Computed values

Q: What does TM give for rhombohedral BiFeO3 (uniaxial [0001] strain of -1.5%, laterally clamped) (remark: doubtful: the cell isn't fully relaxed)?
A: The theoretical band-gap energy is 0.62 eV.

Q: What does HSE06 hybrid DFT give for In2Al3As3Bi2 in Imm2, #44?
A: The theoretical band-gap energy is 0.22 eV.

Task: estimate the HSE06+D3 result for YbTe in Fm-3m.
Answer: theoretical band-gap energy 0.99 eV
Experimentally, it has a band gap of 1.75 eV (upper end of a quoted experimental range).

Q: What does DD-r²SCANH with spin-orbit coupling give for Li2CdGeO4 in Pmn2_1, #31?
A: The theoretical band-gap energy is 5.71 eV.

Task: estimate the r²SCAN+rVV10 result for Y3Ag3HfTe8 in R-3m, #166.
Answer: theoretical band-gap energy 0.72 eV

Q: What does HSE06 hybrid DFT give for Mn4OF8 in Cc, #9?
A: The theoretical band-gap energy is 2.83 eV.

Task: estimate the HSE06 hybrid DFT result for AgSbS in Pnma, #62.
Answer: theoretical band-gap energy 0.76 eV

Q: What does r2SCAN meta-GGA give for TaVAl in Imma, #74?
A: The theoretical band-gap energy is 0.00 eV.

Task: estimate the r²SCAN+SOC result for the (10-10) surface of Au5Ag in P-62m (12.9 Å film).
Answer: theoretical band-gap energy 0.00 eV

Q: What does PBE0 give for SrBi2Nb2O9 in Cmc2_1, #36 (structure from r2SCAN relaxation)?
A: The theoretical band-gap energy is 4.38 eV.
Experimentally, it has a band gap of 3.43 eV (orthorhombic).

Task: estimate the CAM-B3LYP result for ordered Cd0.5Mg0.5S0.5Se0.5 in P-4m2, #115.
Answer: theoretical band-gap energy 5.39 eV

Task: estimate the HSE06 hybrid DFT result for MnNb3Se8 in P-6m2, #187.
Answer: theoretical band-gap energy 0.00 eV

Task: estimate the HSE06 hybrid DFT result for In3Te4Br in Pna21.
Answer: theoretical band-gap energy 1.71 eV

Task: estimate the HSE06 hybrid DFT result for C2HN3PbS in Pbca, #61.
Answer: theoretical band-gap energy 3.09 eV

Q: What does HSE06 hybrid DFT give for cubic CaTiO3 in Pm-3m, #221?
A: The theoretical band-gap energy is 3.42 eV.
In experiments on CaTiO3 (perovskite, Pnma), the band gap is 3.5 eV (approximate).

Q: What does HSE06 hybrid DFT give for Cs2PdCl6 in Fm-3m?
A: The theoretical band-gap energy is 2.48 eV.

Q: What does HSE06+D3(BJ) give for a sheet of Ta2CSb2 in R-3m (3 layers)?
A: The theoretical band-gap energy is 0.00 eV.

Q: What does HSE06 hybrid DFT give for Rb2AuNbS4 in Fddd?
A: The theoretical band-gap energy is 2.35 eV.

Q: What does an optimally tuned hybrid with spin-orbit coupling give for PbSc2Se4 in Pnma?
A: The theoretical band-gap energy is 1.95 eV.

Q: What does HSE06 hybrid DFT give for Y2IrO6 in P4_2/mnm, #136?
A: The theoretical band-gap energy is 1.78 eV.

Q: What does TASK give for Al4GeSe3S in P1, #1?
A: The theoretical band-gap energy is 3.05 eV.

Task: estimate the DFT-LDA result for ZnBiP in I2_12_12_1, #24.
Answer: theoretical band-gap energy 0.00 eV

Task: estimate the HISS result for Sc3Ti3Ru2Al4 in I4/mmm, #139 ([100]–[001] shear strain: +6.75%).
Answer: theoretical band-gap energy 0.00 eV

Task: estimate the HSE06 hybrid DFT result for Sr2ZnTeO6 in C2/m, #12.
Answer: theoretical band-gap energy 3.46 eV
Experimentally, it has a band gap of 4.14 eV (powder, 298 K, diffuse reflectance).